Computed values

When C6H13ClN2 (Cmc21) at ambient pressure is measured, the volume is 8.37 Å³/atom (120 K, diffraction). When C<sub>6</sub>H<sub>13</sub>ClN<sub>2</sub> in Cmc2<sub>1</sub>, #36 (under 3 GPa) is calculated with rVV10, the volume is 7.1 Å³/atom. We ran DFT (r2SCAN) on a W dopant on a Ta site in Ru<sub>6</sub>NbTa<sub>2</sub>Ti<sub>3</sub> in P-3m1, #164 (1 out of 8) and found that its density of states within about 0.4 eV of the Fermi level is 1.023 states/eV per atom. When pyrite-type GeN<sub>2</sub> (+1% (001) biaxial strain, out-of-plane dimension fixed) is calculated with G0W0+BSE, the binding energy of the lowest direct exciton is 0.273 eV and the refractive index at 589 nm with excitons is 2.666. As measured, Hf3N4 (I-43d) has a bulk modulus of 250 GPa (cubic Th3P4 type, approximate, preliminary, pressure derivative fixed at 4). When cubic Hf3N4 in I-43d is calculated with LAK, the bulk modulus is 219 GPa. We ran r2SCAN+rVV10 on BaP<sub>3</sub> in C2/m, #12 (600 K) and found that its lattice thermal conductivity is 1.4 W/(m K), its isotopically pure lattice thermal conductivity is 1.4 W/(m K), its lattice thermal conductivity in 100 nm grains is 1.1 W/(m K), its lattice thermal diffusivity is 0.85 mm²/s, its isochoric heat capacity is 1.63 MJ/(m³ K) and its heat capacity weighted anharmonic linewidth percent of frequency is 3.7. Experimentally, Al2O3 (R-3c) has a band gap of 8.8 eV. We ran DFT (r2SCAN) on Rh2O3(II)-type aluminum(III) oxide and found that its theoretical smallest direct gap is 6.563 eV. When SnSe(010) (Cmcm) covered by tetragonal MnGa(001) is calculated with r2SCAN+rVV10 with HSE06 band edges (remark: this method failed a lab check: a barrier's change between two metals on one substrate), the electron barrier is 0.42 eV and the hole barrier is 0.07 eV. When AuNaS in Ccce, #68 is calculated with DFT (r2SCAN), the electron density of states mass is 0.69 m_e, the effective density of conduction states at 300 K is 1.4e+19 per cm³, the distance to the next conduction band is 0.13 eV, the hole mass is 2.9 m_e, the hole density of states mass is 4.6 m_e and the effective density of valence states at 300 K is 2.5e+20 per cm³. When Pb5ZrTi4O15 in Cmm2 is calculated with DFT (r2SCAN) (remark: signs depend on the cell's orientation), the Pockels coefficient (r51) is 18.7 pm/V, the Pockels coefficient (r42) is 17.8 pm/V, the Pockels coefficient (r13) is 7.67 pm/V, the Pockels coefficient (r23) is 7.60 pm/V and the Pockels coefficient (r33) is 3.41 pm/V. We ran PBEsol+SOC on PtSrSi<sub>3</sub> in I4mm, #107 and found that its superconducting temperature at other mu star (0.10) is 1.2 K and its superconducting temperature at other mu star (0.16) is 0.21 K. When La3Ag2Si4 in C2/m is calculated with DFT (r2SCAN) (remark: metallic, and in good metals electrons carry most of the heat), the bulk over shear modulus is 1.67, the longitudinal sound speed is 5.05 km/s, the transverse sound speed is 2.92 km/s, the mean sound speed is 3.24 km/s, the Debye temperature is 339 K and the minimum lattice thermal conductivity is 0.75 W/(m K). When Hg<sub>2</sub>ZnSeTe<sub>2</sub> in P3m1, #156 is calculated with hybrid DFT (HSE06), the formation energy is -0.38 eV/atom.